Simulation summary

At the r2SCAN+D3 level, cubic HgF2 shows a volume of 14.1 A^3/atom. As measured, it has a volume of 14.17 Å³/atom (diffraction).
According to r2SCAN meta-GGA, the (10-10) surface of BaCa2MgSi2O8 (space group P-3) (ending in half a plane of BaMg over O) has a surface energy σ of 1.25 J m-2.
According to r2SCAN with HSE06 band edges, a V_S center in monoclinic Sr2Bi2O2S3 (space group C2/m) (4i position, fractional coordinates 0.37, 0, 0.29) (remark: further charges may be stable) has a (+2/0) thermodynamic transition level above the valence band edge of 1.14 eV, a (+2/0) thermodynamic transition level below the conduction band edge of 0.94 eV, a (0/-2) thermodynamic transition level above the valence band edge of 1.73 eV and a (0/-2) thermodynamic transition level below the conduction band edge of 0.35 eV.
At the HSE06 hybrid DFT level, tetragonal CdIn4I6 (space group P4/mnc) shows a computed direct band gap of 1.98 eV, a computed energy gap including spin-orbit interaction of 1.80 eV and a computed direct gap E_g,dir with spin-orbit coupling included of 1.85 eV.
At the r2SCAN meta-GGA level, cubic YMg2Au (space group F-43m) shows a shortest Mg–Mg distance of 3.03 angstrom, a distance between the nearest yttrium and gold atoms of 3.03 angstrom and a distance between the nearest yttrium and magnesium atoms of 3.03 angstrom.
At the HSE06 + spin-orbit coupling level, p-type conduction in tetragonal Ag2CuPS4 (space group I-4) shows a (PF/τ)_max (300 K) of 32 ×10¹⁰ W/(m K² s), a (PF/τ)_max (600 K) of 61 ×10¹⁰ W/(m K² s) and a (PF/τ)_max (900 K) of 71 ×10¹⁰ W/(m K² s).
According to r2SCAN+rVV10, monoclinic KPbBiSe3 (space group P2_1/m) has an electron effective mass m* of 0.24 m_e.
At the r2SCAN meta-GGA level, rhombohedral Y4Rh2Cu (space group R-3m) shows a resistivity–mean free path product along the worst axis of 15.2 ×10⁻¹⁶ Ω m².